DFT results

Meep, on r2SCAN run on Hf2TiSnC2 (P63/mmc) finished: wire grid's extinction ratio at 248 nm = 33.1 dB, wire grid's transmittance at 248 nm = 46 %
r²SCAN run on Rb3VO(CO3)(O2)2 (Cm) finished: strongest Raman line = 492 cm-1, strongest Raman line percent of area = 15, strongest Raman line efficiency = 47 ×10⁻⁹ per cm per sr, total Raman efficiency = 320 ×10⁻⁹ per cm per sr, mean electronic permittivity = 2.55
HSE06 run on TlInSnCl6 (P312) finished: calculated band gap = 3.43 eV
r²SCAN run on SrCaAu4Zn2 (R-3m) finished: absorption of a small sphere in water (400 to 700 nm) = 27 μm²/μm³, absorption of a small sphere in water (700 to 1350 nm) = 4.5 μm²/μm³
r²SCAN run on Fe3GaN (Cmcm), +1.5% biaxial strain in the (001) plane finished: longest distance from Ga to its first shell of neighbours = 2.873 Å, strain normal to the (001) plane = -0.851 %
r²SCAN run on Li2Ni2N (P4/mmm) finished: density = 4.54 g/cm³, energy above competing phases = 55 meV/atom, cohesive energy = 3.72 eV/atom, states at Fermi level = 0.39 per eV per atom
r2SCAN+rVV10 run on Na3Cd4SbS8(210) (P-43m) (remark: perhaps lowered by a distortion) finished: surface energy = 0.22 J/m2
r2SCAN+SOC run on trigonal BaSi2 (P-3m1), -1.6% uniaxial strain along [11-20] finished: volume = 25.4 Å³/atom [experiment: unstrained BaSi2 (P-3m1): volume = 25.20 Å³/atom (diffraction)]
r2SCAN+U run on ZrVO4 (P21/c) finished: quadrupole coupling size (V) = 8.06 MHz, highest NQR line (V) = 1.59 MHz
r²SCAN run on Er3CuSiS7 (P63) finished: powder d = 3.09 pm/V, largest d with pump and harmonic polarised alike = 6.92 pm/V, Miller ratio = 0.015 pm/V
r2SCAN+D3(BJ)-ATM run on ScSb2Se2S2Br (C2/m) (remark: doubtful: it includes the strain energy of another functional's geometry) finished: energy of mixing from ScSb2S4Br and ScSb2Se4Br in the C2/m structure = -16.55 meV/atom
r²SCAN run on Ag3As2Se4 (C2/c) finished: field gradient Vzz (As) = -12.0 ×10²¹ V/m², field gradient's asymmetry (As) = 0.42, quadrupole coupling size (As) = 90.5 MHz, highest NQR line (As) = 46.6 MHz
r²SCAN run on KScSeS (R3m), at 600 K finished: frequency below which heat is carried in 100 nm grains (50%) = 82 cm-1, frequency below which heat is carried in 100 nm grains (90%) = 180 cm-1
LDA run on Fe2Co3 (R-3m) finished: volume = 10.5 Å³/atom
r²SCAN run on GaSbO4 (Cmmm), (131) surface, ending in O over O and GaSb finished: outer atoms move out from slab middle (O) = 0.10 Å
r²SCAN run on Mn2RhAu (Pmmm) finished: states at Fermi level with spin-orbit coupling = 0.13 per eV per atom